Computed values

SrPtGe (I41md) by DFT (r2SCAN) → theoretical band gap Eg 0.00 eV
TlHg2LiSe4 (I-42m) by TM → theoretical band gap Eg 0.28 eV
MnCaLi2Cl6 (R3) by hybrid DFT (HSE06) → theoretical band gap Eg 5.81 eV
C7H7N5O3 (P-1) by hybrid DFT (HSE06) → theoretical band gap Eg 4.07 eV
CrMoP2 (P6_3/mmc) by DFT (r2SCAN) → theoretical band gap Eg 0.00 eV
Pt2SnSe6 (P-3m1) by HSE06+D3(BJ) → theoretical band gap Eg 0.00 eV
CuAgYTe3 (P2_1/m) by r²SCAN+rVV10 → theoretical band gap Eg 0.00 eV
Ca2Cs7H11 (C2/m) by G0W0 with spin-orbit coupling → theoretical band gap Eg 4.67 eV
V2HfCN2 (I4mm) by HSE12s+SOC → theoretical band gap Eg 0.00 eV
calcium diantimonide (Cmcm) by hybrid DFT (HSE06) → theoretical band gap Eg 0.00 eV; vs observed: CaSb2 (P21/m): band gap = 0 eV (a metal, no gap)
Al5PdTb (P4/mmm) by hybrid DFT (HSE06) → theoretical band gap Eg 0.00 eV
La2Cu2GeAl (P-6m2) by vdW-DF → theoretical band gap Eg 0.00 eV
GaMnSr2Se5 (Cmc2_1) by r²SCAN+rVV10 → theoretical band gap Eg 0.00 eV
CoLaF7 (P2_1/c) by hybrid DFT (HSE06) → theoretical band gap Eg 3.73 eV
Pb4Hg4S7Se (P3m1) by r²SCANh → theoretical band gap Eg 0.67 eV
Ti2CuCo (Imm2) by DFT-PBEsol → theoretical band gap Eg 0.00 eV